Calculated properties

[r2SCAN+rVV10] rhombohedral Ce6BiS12 [R-3, rhombohedral]: net magnetization = 0.16 μB per atom
[r²SCAN] orthorhombic Ba3Ag4In4 [Immm, orthorhombic]: Re(ε) at 633 nm = -10, Im(ε) at 633 nm = 8.2
[SevenNet-l3i5 (machine-learned potential)] trigonal Co3PtNi2 [P3m1, trigonal] (remark: without LO-TO splitting): maximum zone-center phonon frequency (no LO-TO splitting) = 328 cm⁻¹
[HSE06 + spin-orbit coupling] chalcopyrite CaGeN2, CB electrons: Seebeck coefficient S at T = 300 K and doping concentration 1e+18 cm⁻³ = -342 uV/K, Seebeck coefficient S at T = 300 K and doping concentration 1e+19 cm⁻³ = -158 uV/K, Seebeck coefficient S at T = 300 K and doping concentration 1e+20 cm⁻³ = -44 uV/K
[TM] tetragonal FePd6Au [P4/mmm, tetragonal]: net magnetization = 0.61 μB per atom
[r2SCAN+rVV10 shifted to the HSE06 gap] Cd4SiSe6 [Cc]: calculated absorption threshold measured from the band-gap energy = 0.21 eV, lowest photon energy with direct absorption coefficient α_dir ≥ 10 μm⁻¹ = 3.53 eV, direct-transition absorption coefficient α(589 nm) = 2.5 per μm, ideal PCE at 0.5 μm absorber thickness (direct transitions only) = 21.0 %
[HSE] orthorhombic MgIn2GeN4 [Pmn21, orthorhombic]: calculated band gap = 2.22 eV
[r2SCAN+rVV10] La2Pd2Bi [P4/mbm]: bulk modulus B0 = 81 GPa
[r2SCAN+U+rVV10] trigonal KPbVCl6 [P312, trigonal]: calculated direct band gap = 1.20 eV, calculated band gap with SOC = 1.16 eV
[r²SCAN] hexagonal Au7InGa3Rh3O14 [P63, hexagonal]: heat of formation = -1.02 eV/atom
[HSE] tetragonal BaLaMgRuO6 [I-4, tetragonal]: calculated direct band gap = 2.60 eV
[r²SCAN] tetragonal CoMn2FeN4 [I-4, tetragonal]: bulk modulus B0 = 168 GPa
[r2SCAN+rVV10] C20H14F4I2N2O4 [P-1]: atomic volume = 11.4 Å³ per atom; vs experiment: volume = 12.37 Å³/atom (173 K, diffraction)
[r2SCAN+rVV10] monoclinic TlTcH2Cl8 [C2/m, monoclinic]: conduction-band effective mass = 3.80 mₑ
[r2SCAN+U] monoclinic K2BaUI8 [P2/m, monoclinic]: centroid of the occupied U 5f PDOS (E_VBM = 0) = -1.09 eV, number of 5p electrons per iodine atom in filled states = 5.5, centroid of the occupied I 5p PDOS (E_VBM = 0) = -1.21 eV
[r²SCAN] cubic Mg2Si [Fm-3m, cubic], uniaxial strain ε = -3.6% along [001]: E_strain = 10.85 meV per atom, longitudinal stress in uniaxial tension (+) or compression (−) = -4.608 GPa
[r²SCAN] orthorhombic Y2RuPdAl4 [Amm2, orthorhombic]: number of 4d electrons per yttrium atom in filled states = 2.0, occupied Y 4d band center relative to the Fermi level = -2.32 eV, number of 4d electrons per ruthenium atom in filled states = 7.7, occupied Ru 4d band center relative to the Fermi level = -2.12 eV, number of 4d electrons per palladium atom in filled states = 9.3, occupied Pd 4d band center relative to the Fermi level = -4.06 eV
[DFT-LDA] tetragonal KC2S2 [I4/mmm, tetragonal]: heat of formation = -0.19 eV/atom
[r2SCAN+U] Li2FeScO4 [Imma]: net magnetization = 0.00 μB per atom
[r²SCAN] orthorhombic BaCo2NbN3 [Pmc21, orthorhombic]: heat of formation = -0.65 eV/atom
[PBEsol+DMFT at 600 K] triclinic Cr3Ir4MoO20 [P1, triclinic], double counting: following, bands: pbesol, kelvin: 600: share of the density of states projected onto magnetic ions at the poorer gap edge in dynamical mean-field theory (0 if there is no gap or a wide band sets it) = 0.00 %
[r2SCAN with HSE06 band edges] orthorhombic Dy2ZnS4 [Pnma, orthorhombic], dysprosium interstitial (remark: further charges may be stable; 4f levels left out): charge-state transition level (3+/2+) referenced to the VBM = 2.12 eV, charge-state transition level (3+/2+) under the CBM = 1.21 eV, charge-state transition level (2+/1+) referenced to the VBM = 2.56 eV, charge-state transition level (2+/1+) under the CBM = 0.76 eV
[r2SCAN+rVV10] orthorhombic Rb2GeAs2 [Ibam, orthorhombic]: atomic volume = 32.9 Å³ per atom
[r2SCAN+rVV10] MgCd2ZnSe4 [I-4], at 300 K: phonon frequency at which cumulative κ_lat reaches 50% of the total = 28 cm⁻¹, phonon frequency at which cumulative κ_lat reaches 90% of the total = 73 cm⁻¹